compound & space group & system & method & V/N [Å^3/atom] & experiment \\
\hline
monoclinic SrVO(PO$_{4}$) & C2/c, #15 & - & r2SCAN+U & 12.2 & - \\
monoclinic Rb$_{2}$HfCl$_{2}$I$_{4}$ & C2/m, #12 & - & PBEsol & 36.7 & - \\
Na8HfP4 & Fd-3m & - & r2SCAN & 24.0 & - \\
rhombohedral Rh$_{3}$Cu$_{2}$ & R$\bar{3}$m, #166 & - & PBEsol & 12.8 & - \\
tetragonal Fe$_{3}$Sn & I4/mmm, #139 & - & r2SCAN & 13.9 & Fe3Sn (P63/mmc): volume = 13.98 Å³/atom (diffraction) \\
CoPt2Cu3 & Pmmm & +1.5% biaxial strain in the (001) plane & PET-OMat-S (machine-learned potential) & 13.3 & - \\
orthorhombic LaAlS$_{3}$ & Pnma, #62 & - & r2SCAN & 20.1 & - \\
cubic Ta$_{7}$Ge & Pm$\bar{3}$, #200 & - & PBEsol & 17.4 & - \\
tetragonal CrAu$_{6}$Zn & P4/mmm, #123 & - & r2SCAN & 16.9 & - \\
monoclinic Zr$_{6}$As$_{2}$O & C2/m, #12 & - & r2SCAN & 18.5 & - \\
tetragonal ordered Cd$_{0.5}$Hg$_{0.5}$SiP$_{2}$ & I$\bar{4}$, #82 & - & PET-OMat-S (machine-learned potential) & 21.7 & - \\
tetragonal AuGaSe$_{2}$ & P$\bar{4}$m2, #115 & - & r2SCAN & 24.6 & - \\
orthorhombic CaZr$_{2}$TeO$_{8}$ & Cmmm, #65 & biaxially strained by -3% in the (001) plane & PBEsol & 12.3 & - \\
Ga2BiSb2 & P3m1 & - & r2SCAN & 30.5 & - \\
CuWO4 & Cmmm & - & r2SCAN+U & 11.5 & CuWO4 (P-1): volume = 11.10 Å³/atom (diffraction) \\
Hf4TeSe3 & C2 & - & HSE06 & 20.3 & - \\